DFT results

## BaGaN (barium gallium nitride) (P4/nmm, #129)
r2SCAN+rVV10 results
theoretical density: 5.67 g cm⁻³
energy above the convex hull of competing phases: 106 meV/atom
atomisation energy per atom: 3.99 eV/atom
electronic density of states at the Fermi level N(EF): 0.32 per eV per atom

## Pb (Fm-3m, #225)
LDA results
density of states within about 0.2 eV of the Fermi energy: 0.494 states/eV per atom
mean magnitude of the group velocity on the Fermi surface: 14.15 10⁵ m/s

## Co3GaSnS2 (cobalt gallium tin sulfide) (R-3m, #166)
PBE results
formation enthalpy: -0.36 eV/atom

## intermetallic Fe2MnGa (R-3m, #166)
r²SCAN results
theoretical density: 7.68 g cm⁻³
energy above the convex hull of competing phases: 68 meV/atom
atomisation energy per atom: 3.92 eV/atom
electronic density of states at the Fermi level N(EF): 0.78 per eV per atom

## B1 BaS, at a pressure of 1.5 GPa
PBEsol+D3(BJ) results
calculated E_gap: 1.85 eV
measured: BaS (Fm-3m) at ambient pressure: band gap 3.78 eV

## Zr2CN (R3m, #160)
PBEsol results
theoretical density: 5.601 g cm⁻³
avg. NN distance rNN: 2.148 Å
cell parameter a: 3.529 Å
average distance from the Zr site to its 4 nearest neighbors: 2.157 Å

## hcp Mg (P63/mmc)
PBE results
remark: doubtful
mean magnitude of the group velocity on the Fermi surface: 9.486 10⁵ m/s

## TiN (titanium nitride), +1.2% axial strain in the [001] direction
PBEsol results
density of states within about 0.2 eV of the Fermi energy: 0.406 states/eV per atom
mean magnitude of the group velocity on the Fermi surface: 7.268 10⁵ m/s
polarization-averaged intraband plasma energy: 7.878 eV
intraband plasma energy for polarisation parallel to the basal plane: 7.911 eV
ħω_p,c: 7.811 eV
mean ρ0 × λ over crystal directions: 5.945 10⁻¹⁶ Ω m²
measured: unstrained TiN (Fm-3m): plasma energy 7 eV

## CeCo2Si2 (cerium cobalt silicide) (I4/mmm, #139)
PBE results
bulk modulus: 140 GPa

## Na3AuN6 (P-3m1, #164)
r2SCAN+rVV10 results
calculated E_gap: 1.15 eV

## BaSn (Cmcm)
r2SCAN+rVV10 results
theoretical density: 5.43 g cm⁻³
energy above the convex hull of competing phases: -54 meV/atom
atomisation energy per atom: 3.72 eV/atom
electronic density of states at the Fermi level N(EF): 0.26 per eV per atom

## NaZr2Te3 (R3m)
r²SCAN results
formation enthalpy: -1.07 eV/atom

## Cs2PtI6 (cesium platinum iodide) (I4mm, #107)
HSE06 with spin-orbit coupling results
calculated E_gap: 0.57 eV
measured: Cs2PtI6 (Fm-3m): optical gap 1.3 eV (powder, UV-vis-NIR with integrating sphere)

## NH4Cl (P-43m)
r²SCAN results
theoretical density: 1.58 g cm⁻³
energy above the convex hull of competing phases: -77 meV/atom
atomisation energy per atom: 3.24 eV/atom
measured: NH4Cl (solid, Pm-3m): density 1.53 g/cm³ (298 K), cohesive energy 1779.4 kJ/mol (298 K)

## Ti3SnC2 (titanium tin carbide) (P-3m1, #164)
r²SCAN results
theoretical density: 5.92 g cm⁻³
energy above the convex hull of competing phases: 31 meV/atom
atomisation energy per atom: 6.28 eV/atom
electronic density of states at the Fermi level N(EF): 0.40 per eV per atom
measured: Ti3SnC2 (P63/mmc): density 5.95 g/cm³ (theoretical density from lattice parameters)

## ScNi2Si2 (scandium nickel silicide) (I4/mmm, #139)
r²SCAN results
calculated E_gap: 0.00 eV

## Hf2TaWN2 (hafnium tantalum tungsten nitride) (P4mm, #99)
r²SCAN results
density of states within about 0.2 eV of the Fermi energy: 0.802 states/eV per atom

## NbBO4 (I41/a)
DD-r2SCANH with spin-orbit coupling results
DD-r2SCANH minimum direct gap minus fundamental gap: 0.10 eV

## AgCuSn2 (P-3m1)
r²SCAN results
volume per atom: 20.9 Å³ per atom

## B2 AlRu, -0.8% axial strain in the [110] direction
PBEsol results
volume per atom: 13.1 Å³ per atom
measured: unstrained AlRu (Pm-3m): volume 13.39 Å³/atom (diffraction)

## La2Cu2O5 (lanthanum copper oxide) (P4_2/m, #84)
r²SCAN results
volume per atom: 13.6 Å³ per atom
measured: La2Cu2O5 (Pbam): volume 12.53 Å³/atom (diffraction)

## beta-SiC
PBE+D2 results
volume per atom: 10.3 Å³ per atom
measured: volume 10.35 Å³/atom (diffraction)

## Pb4Se3S (Pm-3m)
PBEsol results
G_VRH: 30.00 GPa
Young's modulus E in the Hill approximation: 76.16 GPa
max. Γ phonon freq. (computed cell): 97.58 cm^-1
mixing energy relative to PbSe and PbS in the Fm-3m structure: 9.492 meV/atom
Poisson's ratio νH in the Hill approximation: 0.269
polycrystalline longitudinal elastic wave velocity vl: 3.407 km/s

## CuC4N3 (Ima2, #46)
HSE06 results
calculated E_gap: 4.02 eV